Calculated properties

Formula; Space group; System; Theory; Result; measured
Zn2SnSe4; I-4; -; mBJ; hole mass (harmonic mean over directions) 0.432 m_e; -
Cs2LiAlCl6; P-3m1; -; r²SCAN+rVV10; calculated least direct gap 5.50 eV; -
BeBr2; Ibam; -; r²SCAN+rVV10 shifted to the HSE06 gap; "onset of direct absorption at 1 per μm 6.81 eV; calculated onset above band gap 0.26 eV; onset of direct absorption at 10 per μm 7.22 eV; direct absorption at 589 nm 0.00 per μm; efficiency of an ideal solar cell 0.5 μm thick by direct absorption 0.0 %"; -
NiRhSc2; P4/mmm; -; r2SCAN meta-GGA; "unscreened plasma energy of free electrons 5.25 eV; least unscreened plasma energy over polarisations 4.65 eV; lowest plasmon 12.73 eV; plasmonic quality −ε1/ε2 at 633 nm 0.46; sunlight absorbed by an opaque piece 41 %; daylight through a 10 nm film 51 %"; -
CdO; P63/mmc; at 300 K; r2SCAN meta-GGA; "lattice thermal conductivity within one 100 nm grain (a) 6.1 W/(m K); lattice thermal conductivity within one 100 nm grain (b) 6.1 W/(m K); lattice thermal conductivity within one 100 nm grain (c) 13 W/(m K)"; -
AuBi2Te; R-3m; -; r²SCAN+rVV10; "electrons per atom (filled shells, Te 5s) 1.9; band centre from the Fermi level (filled shells, Te 5s) -11.30 eV; electrons per atom (filled shells, Te 5p) 4.2; band centre from the Fermi level (filled shells, Te 5p) -2.89 eV"; -
AgF; P63/mmc; -; HSE06+SOC; undoped Seebeck coefficient with scattering by density of states (900 K) -769 μV/K; -
SiTi3; P42/n; (201)-oriented surface; r2SCAN meta-GGA; work function 3.7 eV; -
AgCuZnGeTe4; I-4; at 300 K; r²SCAN+rVV10; "lattice thermal conductivity within one 100 nm grain (a) 2.0 W/(m K); lattice thermal conductivity within one 100 nm grain (b) 2.0 W/(m K); lattice thermal conductivity within one 100 nm grain (c) 1.4 W/(m K)"; -
CrN; P63/mmc; -2% uniaxial strain along [1-100]; DFT (PBEsol); volume 8 Å³ per atom; unstrained CrN (Fm-3m): volume = 8.92 Å³/atom (diffraction)
Al4As4InP; Cm; -; PBEsol0; calculated band gap 2.6 eV; -
CrF6Zn; R-3; -; r²SCAN+U; "vibrational free energy (50 K) 55 meV/atom; vibrational free energy (100 K) 53 meV/atom; vibrational free energy (200 K) 42 meV/atom; vibrational free energy (298 K) 23 meV/atom; vibrational free energy (600 K) -76 meV/atom; vibrational free energy (1000 K) -263 meV/atom"; -